Computed values

Calculations on CaZn5 [P6/mmm] with LDA yield a density of states within about 0.2 eV of the Fermi level of 0.330 states/eV per atom.
Calculations on Na2SnS3 [C2/c] with r2SCAN yield a density of 3.40 g/cm³, an energy above competing phases of -41 meV/atom and a cohesive energy of 3.41 eV/atom. In the lab, it shows a density of 3.43 g/cm³ (α (low-temperature), monoclinic, calculated from X-ray cell).
With r2SCAN+U, we obtain for ZnNi2O3 [P-3m1] a computed band gap of 2.7 eV.
Calculations on ZnSe [P6_3/mmc] with PET-OMat-S (machine-learned potential) yield a volume of 20 Å³ per atom. Experimentally, ZnSe (F-43m) has a volume of 22.55 Å³/atom (diffraction).
Calculations on InB3P4 [I-42m] with PBEsol yield an electron effective mass of 0.28 electron masses.
Calculations on tetragonal TiH2 (at a pressure of 12 GPa) with PBEsol yield a change in volume of -6.819 %.
With PBEsol, we obtain for ordered AlAs0.5P0.5 [P3m1] a formation energy of -0.5 eV per atom.
Calculations on Al4NbCN4 [P3m1] with r2SCAN yield a density of 4.18 g/cm³, an energy above competing phases of 86 meV/atom, a cohesive energy of 6.10 eV/atom and a states at Fermi level of 0.08 per eV per atom.
Calculations on Na2O [Fm-3m] (at a pressure of 15 GPa) with PBE+D3 yield an electron effective mass of 0.39 electron masses.
Calculations on LiBiTe2 [R-3m] with HSE06 yield a computed least direct gap of 1.51 eV.
Calculations on LiRuF6 [R-3] (transition: Néel) with r2SCAN fit to orders yield a Curie-Weiss temperature by the fit to orders of -18 K.
With r2SCAN, we obtain for CeFePN [P4/nmm] a formation energy of -1.2 eV per atom.
Calculations on a freestanding sheet of HfPt2S6 [P-31m] (1 monolayer) with r2SCAN+D3(BJ) yield a cleavage energy of 0.3 J/m².
Calculations on zinc-blende AlAs [F-43m] (+0.75% uniaxial strain along [111]) with PET-MAD-S 1.6 (machine-learned potential) yield an energy relative to the unstrained cell of 0.510 meV/atom and a uniaxial stress, positive in tension of 0.942 GPa.
Calculations on low-cristobalite GaPO4 with HSE06 yield a volume of 15 Å³ per atom. In the lab, it shows a volume of 13.89 Å³/atom (diffraction).
Calculations on Hg3Ta2Se4 [R-3m] with r2SCAN+D4 yield a formation energy of -0.6 eV per atom.
With r2SCAN, we obtain for NiHfS2 [P3m1] a static dielectric constant of 27.
With PBEsol, we obtain for rock-salt MgSe [Fm-3m] a density of 4.239 g/cm³, a mean distance to the nearest neighbour of 2.725 Å, a lattice constant a of 5.450 Å and a mean distance from the Mg site to its 6 nearest neighbours of 2.725 Å. Experimentally, it has a density of 4.21 g/cm³ (rock salt) and a = 5.45 Å (rock-salt, 298 K).
With r2SCAN+U, we obtain for Na2NiMnO4 [P2/c] (remark: the magnetic order is undecided) a largest atomic moment of 2.67 μB, a magnetisation of 0.14 T and a lead of parallel spins over the best other order of -20 meV per magnetic atom.
With PBE, we obtain for LaIrSi [P63/mmc] a volume of 22 Å³ per atom. As measured, LaIrSi (P213) has a volume of 21.47 Å³/atom (diffraction).
Calculations on YThFe4Ge4 [P4/mmm] with r2SCAN (remark: the magnetic order is undecided) yield a largest atomic moment of 2.83 μB, a magnetisation of 0.00 T, a size of the spin polarisation at Fermi level of 0.0 % and a lead of parallel spins over the best other order of -1.3 meV per magnetic atom.
Calculations on Rb4RuO4 [C2/m] with r2SCAN yield a volume of 21 Å³ per atom.
Calculations on LaGaO3 [Imma] with r2SCAN yield a formation energy of -3.0 eV per atom.
Calculations on ZrTiPd2Si4 [Pm] with PBEsol yield a lattice constant a of 4.842 Å, a lattice constant b of 3.736 Å, a lattice constant c of 6.727 Å, a density of 6.335 g/cm³, a mean distance to the nearest neighbour of 2.474 Å and a β of the conventional cell of 90.30 °.